r²SCAN gives a (210)-oriented cubic Mn-Ir compound Mn₇Ir surface [Fm-3m, No. 225] a surface energy σ of 2.07 J/m2.

HSE06 + spin-orbit coupling predicts that conduction-band electrons in LiNbO3-type magnesium titanate has a (S²σ/τ)_max at T = 300 K of 37 ×10¹⁰ W/(m K² s), a (S²σ/τ)_max at T = 600 K of 52 ×10¹⁰ W/(m K² s) and a (S²σ/τ)_max at T = 900 K of 54 ×10¹⁰ W/(m K² s).

r²SCAN gives monoclinic Y₃GeO₈H₃ [P2₁/m, No. 11] a VB1–VB2 splitting of 0.02 eV.

r²SCAN+rVV10 gives orthorhombic TiGeSe₃ [Pnma, No. 62] an energy above the convex hull of 10 meV per atom, a cohesive energy of 4.29 eV per atom and a D_calc of 5.00 g/cm³.

r²SCAN+U+rVV10 predicts that monoclinic C₁₀H₁₈MnN₄O₁₀ [C2/m, No. 12] has a CBM effective mass of 5.20 m₀.

HSE06 + spin-orbit coupling predicts that hole transport in CdI2-type platinum dioxide has a (S²σ/τ)_max at T = 300 K of 30 ×10¹⁰ W/(m K² s), a (S²σ/τ)_max at T = 600 K of 50 ×10¹⁰ W/(m K² s) and a (S²σ/τ)_max at T = 900 K of 64 ×10¹⁰ W/(m K² s).

r²SCAN gives tetragonal Ca-Pd-In compound Ca₂PdIn₈ [P4/mmm, No. 123] a color coordinate L* of 90, a redness (a*) of 0.00, a color parameter b* of 1 and a chroma in the CIE L*a*b* colour space of 1.

SCAN+rVV10 predicts that tetragonal lanthanum scandium indium nitride (La₅ScIn₂N₂) [I4/mmm, No. 139] has a ΔEf of -1.11 eV per atom.

HSE06 predicts that the (10-10) face of trigonal zinc sulfide (ZnS) [P3m1, No. 156] (outermost layer Zn₂S₂, subsurface Zn₃S₃, from the bulk band edges) has a surface ionization potential (IP) of 6.98 eV. Experiment gives ZnS (phase not stated) a surface ionisation energy of 7.6 eV.

B1WC predicts that orthorhombic CaSrBa₂P₂O [Cmme, No. 67] (remark: doubtful: it includes the strain energy of another functional's geometry) has a total-energy difference E − E(ordered Immm) of -8.098 meV per atom.

r²SCAN+rVV10 predicts that Y6Bi5Te [C2/m] has a density of states at the Fermi level with spin-orbit coupling of 0.22 per eV per atom.

r²SCAN gives a (110)-oriented cubic Bi₂Mg₆PN surface [Fm-3m, No. 225] (outermost layer 2 Mg, subsurface Mg₂Bi₂PN, from the bulk band edges) a surface electron affinity χ of 2.96 eV.

r²SCAN+rVV10 predicts that orthorhombic lithium zinc iodide (Li₂ZnI₄) [Pnma, No. 62] has a mh* (∥ b) of 1.7 m₀, a m*h,a of 1.9 m₀ and a hole effective mass along c of 3.0 m₀.

LDA gives tetragonal lithium cadmium iodide (Li₂CdI₄) [P-42m, No. 111] (+2.4% equibiaxial strain in (001)) a minimum optical phonon frequency ω_min at the Γ point (imaginary modes negative) of 38.36 cm-1, a mean electronic dielectric constant ε∞ of 4.103, a direction-averaged n(0) of 2.026 and an optical birefringence (extraordinary minus ordinary) of -0.020.

r²SCAN predicts that monoclinic rubidium hexatitanate (Rb₂Ti₆O₁₃) [C2/m, No. 12] has a VB1–VB2 splitting of 0.00 eV.

revTPSS gives triclinic copper tungstate a lattice parameter along the a axis of 4.739 angstrom, a lattice parameter b of 4.885 angstrom, a unit cell dimension c of 5.893 angstrom, an α of 87.71 deg, a unit-cell angle β of 82.06 deg and a lattice angle γ of 86.95 deg. Measurements on it find a = 4.71, b = 5.845, c = 4.888 Å (on the paper's own axes).